Simulation summary

Within DFT-r2SCAN, orthorhombic Pd4Sc3Si4 (Immm) is found to have a nearest-neighbour Pd–Si distance of 2.41 angstrom and a nearest-neighbour Sc–Si distance of 2.83 angstrom. orthorhombic MoTm2SbO8 (Cmmm) was studied in r2SCAN+U, where its electron m* (∥ a) equals 3.8 mₑ, its electron effective mass along the b axis equals 4.7 mₑ and its electron m* (∥ c) equals 5.9 mₑ. orthorhombic Ru3VSi (Cmcm) was studied in DFT-r2SCAN, where its nearest-neighbour V–Ru distance equals 2.45 angstrom and its nearest-neighbour Ru–Si distance equals 2.49 angstrom. orthorhombic AmClF2 (Cmcm) was studied in DFT-r2SCAN, where its nearest-neighbour Am–F distance equals 2.39 angstrom and its nearest-neighbour Am–Cl distance equals 2.82 angstrom. Within r2SCAN+U, Ruddlesden-Popper Mn2Gd2BaO7 (P4_2/mnm) is found to have a real permittivity ε′ at 633 nm of 1.3 and an imaginary relative permittivity (2nk) at 633 nm of 2.2. hexagonal Ga4Pd2Ba3 (P-6m2) was studied in DFT-r2SCAN, where its ω_p equals 3.28 eV, its √⟨v_F²⟩ equals 4.47 ×10⁵ m/s, its ρ_0λ product equals 24.2 ×10⁻¹⁶ Ω m², its lowest free-carrier plasma energy equals 1.25 eV, its maximum plasma energy ħω_p equals 3.92 eV and its resistivity–mean free path product along the best axis equals 17.6 ×10⁻¹⁶ Ω m². Experiment gives PtGa2 (Fm-3m) a volume of 17.21 Å³/atom (diffraction). fluorite-type PtGa2 (Fm-3m) was studied in DFT-r2SCAN, where its V/N equals 17 Å^3/atom. orthorhombic CuZr2GeSi3 (Cmcm) was studied in DFT-r2SCAN, where its Ge NQCC (absolute value) equals 54.7 MHz and its highest Ge NQR frequency equals 9.10 MHz. tetragonal BiYO4 (I4_1/a) was studied in DFT-r2SCAN, where its ρ_calc equals 7.57 g/cm3 and its cohesive energy equals 5.14 eV atom⁻¹. The point defect Va_Ge (q = 0) in orthorhombic Cu2GeTe3 (Imm2) (Ge-rich limit) was studied in r2SCAN+rVV10, where its formation energy equals 0.8 eV. tetragonal SnMgLa (I4/mmm) was studied in DFT-r2SCAN, where its stiffness coefficient c11 equals 98.7 GPa, its stiffness coefficient c12 equals 46.5 GPa, its stiffness coefficient c13 equals 20.2 GPa, its stiffness coefficient c33 equals 107 GPa, its stiffness coefficient c44 equals 27.4 GPa and its stiffness coefficient c66 equals 57.0 GPa. a film of LaSeF(10-10) on BaHCl(101) was studied in r2SCAN+rVV10, where its interfacial work of separation equals 0.714 J m-2, its minimum interfacial distance equals 2.38 angstrom and its interface dipole equals -0.375 eV. Within DFT-r2SCAN, monoclinic Nb2Ti2C3 (C2/m) is found to have a mean Bader charge on titanium atoms of 1.62 e, a mean Bader charge on niobium atoms of 1.26 e and a mean Bader charge on carbon atoms of -1.92 e. hexagonal InSr3 (P6_3/m) was studied in DFT-PBEsol, where its bulk elastic modulus equals 16 GPa. Within DFT-HSE06, a nearest-neighbor W_Hf–Sn_Hf pair in monoclinic HfO2 (P2_1/c) is found to have a (2+/1+) double donor level above the valence band of 2.93 eV, a (2+/1+) double donor level below the conduction band of 2.76 eV, a (1+/0) donor level above the valence band of 3.52 eV, a (1+/0) donor level below the conduction band of 2.16 eV, a (0/2-) transition level above the valence band of 4.49 eV and a (0/2-) transition level below the conduction band of 1.20 eV. Within r2SCAN+U, trigonal Ru2NiSr3O9 (P-3m1) is found to have an E_f of -2.2 eV atom⁻¹. Within DFT-r2SCAN, orthorhombic GaBi2Zr3 (Cmcm) is found to have a V/N of 24 Å^3/atom. Within r2SCAN+rVV10, monoclinic La4AsTe2Se (P2/m) is found to have a stiffness coefficient c11 of 110 GPa, a stiffness coefficient c12 of 34.1 GPa, a stiffness coefficient c13 of 51.7 GPa, a stiffness coefficient c22 of 111 GPa, a stiffness coefficient c23 of 51.8 GPa and a stiffness coefficient c33 of 94.3 GPa. Within r2SCAN shifted to the HSE06 gap, monoclinic NpO2H2Cl (P2_1/m) is found to have a refractive index nearly perpendicular to (100) at a wavelength of 589 nm of 1.86, a n(589 nm) at 8° from c of 1.90 and a principal refractive index at 589 nm (6° from b) of 1.92. Measurements on Mg0.8Fe0.2O (alloy, cubic B1 (rocksalt), high-spin, Fm-3m) find a bulk modulus of 158 GPa (300 K, synchrotron powder XRD in diamond-anvil cell). triclinic FeMg4O5 (P-1) was studied in r2SCAN+U, where its shear modulus μ equals 92.7 GPa, its Young's modulus equals 233 GPa, its Poisson's coefficient ν equals 0.26, its ρ_calc equals 4.07 g/cm3, its incompressibility K equals 154 GPa and its universal anisotropy index A^U equals 0.98. Within DFT-r2SCAN, trigonal Pt2FeO6 (P-31m) is found to have a V/N of 11 Å^3/atom. rhombohedral Lu2OSeF2 (R-3m) (-1% isotropic strain within the (11-20) plane) was studied in DFT-r2SCAN, where its softest optical mode frequency at q = 0 (negative if unstable) equals 54.95 cm^-1, its average electronic part of the relative permittivity equals 4.634 and its direction-averaged n(0) equals 2.153. Within DFT-r2SCAN, rhombohedral U2PbSrO8 (R-3m) is found to have a n(U 5f) per atom summed over filled states of 2.5, a VBM-referenced center of mass of the occupied U 5f partial DOS of -1.86 eV, a n(O 2p) per atom summed over filled states of 4.6 and a VBM-referenced center of mass of the occupied O 2p partial DOS of -2.31 eV. The (100) surface plane of eta-Cu3Ti3O (Cu2O2 termination above 2 Cu and, on the other side, 2 Cu termination above Ti) was studied in DFT-r2SCAN, where its mean specific surface energy equals 2.07 J m-2 and its mean surface stress (f_xx + f_yy)/2 (tension positive) equals 1.3 N/m.